samarium nickelate [Pnma, no. 62] | r²SCAN+U (remark: 4f moments left out) | bulk modulus B: 172 GPa; vs lab value: bulk modulus = 167 GPa (powder, synchrotron XRD in a diamond anvil cell)